Simulation summary

## Tl3BSe3 [P21/m]
r2SCAN and r2SCAN+rVV10 results
clamped-ion dielectric permittivity ε(∞): 8.76
ionic permittivity: 17.7
optical refractive index: 2.96
birefringence: 0.320
R (below Eg): 0.245
optical polarizability: 32.7 Å³ per formula unit

## monoclinic LaInGeS4 [P21, #4]
HSE06 hybrid DFT results
clamped-ion dielectric permittivity ε(∞): 6.11
optical refractive index: 2.47
birefringence: 0.167
R (below Eg): 0.180
optical polarizability: 27.3 Å³ per formula unit

## SD-Li2PO2N
r2SCAN meta-GGA results
clamped-ion dielectric permittivity ε(∞): 2.85
ionic permittivity: 3.44
optical refractive index: 1.69
birefringence: 0.119
R (below Eg): 0.066
optical polarizability: 5.20 Å³ per formula unit

## monoclinic AuSb(PO4)2 [C2/m, #12]
r2SCAN meta-GGA results
remark: has imaginary modes
clamped-ion dielectric permittivity ε(∞): 2.90
optical refractive index: 1.70
birefringence: 0.139
R (below Eg): 0.068
optical polarizability: 16.6 Å³ per formula unit
max. polar LO freq.: 1289 cm⁻¹

## cubic SrSnO3 [Pm-3m, #221]
r2SCAN meta-GGA results
clamped-ion dielectric permittivity ε(∞): 3.87
ionic permittivity: 36.0
optical refractive index: 1.97
birefringence: 0.000
R (below Eg): 0.106
optical polarizability: 7.81 Å³ per formula unit

## TiOBr [Pmmn]
r2SCAN+U+rVV10 and HSE06 results
clamped-ion dielectric permittivity ε(∞): 4.10
ionic permittivity: 7.12
optical refractive index: 2.02
birefringence: 0.162
R (below Eg): 0.115
optical polarizability: 6.86 Å³ per formula unit

## triclinic Cu2InAlSeS3 [P1, #1]
HSE06 hybrid DFT results
clamped-ion dielectric permittivity ε(∞): 6.37
optical refractive index: 2.52
birefringence: 0.027
R (below Eg): 0.187
optical polarizability: 25.1 Å³ per formula unit

## triclinic CaZrGeO5 [P-1, #2]
HSE06 hybrid DFT results
clamped-ion dielectric permittivity ε(∞): 3.45
optical refractive index: 1.86
birefringence: 0.083
R (below Eg): 0.090
optical polarizability: 11.4 Å³ per formula unit

## delta-GeS2
HSE06 hybrid DFT results
clamped-ion dielectric permittivity ε(∞): 4.83
optical refractive index: 2.20
birefringence: 0.025
R (below Eg): 0.140
optical polarizability: 9.62 Å³ per formula unit
lab value: GeS2 (amorphous): refractive index 2.1635 (at 532 nm)

## monoclinic Nd2MgRuO6 [P21/c, #14]
HSE06 hybrid DFT results
clamped-ion dielectric permittivity ε(∞): 4.75
optical refractive index: 2.18
birefringence: 0.024
R (below Eg): 0.138
optical polarizability: 16.0 Å³ per formula unit

## rhombohedral BiScF6 [R-3, #148]
r2SCAN meta-GGA results
clamped-ion dielectric permittivity ε(∞): 2.41
ionic permittivity: 7.57
optical refractive index: 1.55
birefringence: 0.017
R (below Eg): 0.047
optical polarizability: 10.8 Å³ per formula unit

## rock-salt BaSe
r2SCAN meta-GGA results
clamped-ion dielectric permittivity ε(∞): 4.75
lab value: electronic permittivity 4.97 (rock-salt)

## rhombohedral NaScS2 [R-3m, #166]
HSE06 hybrid DFT results
clamped-ion dielectric permittivity ε(∞): 5.13
optical refractive index: 2.27
birefringence: 0.340
R (below Eg): 0.150
optical polarizability: 11.1 Å³ per formula unit

## wurtzite ZnS, geometry: r2SCAN-rVV10
r2SCAN meta-GGA results
clamped-ion dielectric permittivity ε(∞): 5.38
lab value: ZnS (F-43m): electronic permittivity 5.13

## monoclinic Ba2Zn(BO3)2 [C2/m, #12]
r2SCAN meta-GGA results
clamped-ion dielectric permittivity ε(∞): 3.42
ionic permittivity: 10.2
optical refractive index: 1.85
birefringence: 0.114
R (below Eg): 0.089
optical polarizability: 14.8 Å³ per formula unit

## rhombohedral SrMnF6 [R-3m, #166]
r2SCAN+U and HSE06 results
remark: has imaginary modes
clamped-ion dielectric permittivity ε(∞): 2.57
optical refractive index: 1.60
birefringence: 0.059
R (below Eg): 0.053
optical polarizability: 8.11 Å³ per formula unit
max. polar LO freq.: 711 cm⁻¹